According to r²SCAN, SrLa14Y (P4/mmm) has an orbital-resolved DOS at EF for Sr 4d (eV⁻¹ per Sr atom) of 0.52, an orbital-resolved DOS at EF for La 5d (eV⁻¹ per La atom) of 0.96, an orbital-resolved DOS at EF for La 4f (eV⁻¹ per La atom) of 0.11 and an orbital-resolved DOS at EF for Y 4d (eV⁻¹ per Y atom) of 1.20.
According to r²SCAN, La9Ga4 (I4/m) has a color coordinate L* of 83, an a* of 0.00, a CIELAB yellow-blue coordinate b* of 0.00 and a C* value in CIELAB color space of 0.00.
According to r²SCAN, the (001) surface of Li2Nd2Si3 (Cmcm) (ending in Li over Si) has an electron work function of 3.6 eV.
At the r2SCAN+rVV10 and r2SCAN level, BSeF (R3m) shows a Frohlich constant for electrons of 0.518, a binding energy of the electron polaron of 43 meV, an electron polaron effective mass of 0.47 m_e, a hole Fröhlich coupling constant of 0.485 and a binding energy of the hole polaron of 41 meV.
According to HISS, AuIn3As2Te2 (P-4m2) has a calculated lowest direct band-gap energy E_dir of 0.231 eV.
At the r²SCAN level, BaRhSn (P4/nmm) shows an unscreened Drude ħω_p of 3.17 eV, a minimum unscreened ħω_p over polarizations of 2.70 eV, a lowest bulk plasmon energy of 10.74 eV, a negative of the ratio of the real to the imaginary part of the permittivity at 633 nm of 0.31, a fraction of incident sunlight absorbed by an opaque specimen of 51 % and a VLT (10 nm film) of 38 %.
At the HSE06 level, BaCu2GeS4 (P3121) shows a calculated electronic band gap of 2.4 eV. When it is measured, the band gap is 2.47 eV (powder).
According to r²SCAN, CoTi3Te6 (R-3) has a Te magnetic moment of -0.04 μ_B.
According to r2SCAN+rVV10, ReO3F (P2/c) (at 300 K) has a median group velocity of heat-carrying phonons along the direction of highest thermal conductivity of 1.6 km/s and a median lifetime of phonons carrying heat along the best-conducting direction of 6.3 ps.
According to r²SCAN, Sr2Au4SnSi3 (P-4m2) has an abs. cross section per particle volume (small sphere in water, 400–700 nm) of 21 μm²/μm³ and an abs. cross section per particle volume (small sphere in water, 700–1350 nm) of 6.9 μm²/μm³.
According to r2SCAN, against HSE06's band edges, the point defect H_i in YCu2ScTe2Se2 (P3m1) has a donor level below the CBM of 1.13 eV, an EA − EV of 0.23 eV, a depth of the deepest CTL from the closest band edge of 0.23 eV and a defect formation energy of interstitial hydrogen in the +1 charge state for EF at the top of the valence band of 1.46 eV.
At the r2SCAN + spin-orbit coupling level, conduction electrons in GeO2 (C2) shows an absolute Seebeck coefficient S(T = 600 K) at doping level N = 1e+18 cm⁻³ of -491 uV/K, an absolute Seebeck coefficient S(T = 600 K) at doping level N = 1e+19 cm⁻³ of -295 uV/K and an absolute Seebeck coefficient S(T = 600 K) at doping level N = 1e+20 cm⁻³ of -122 uV/K.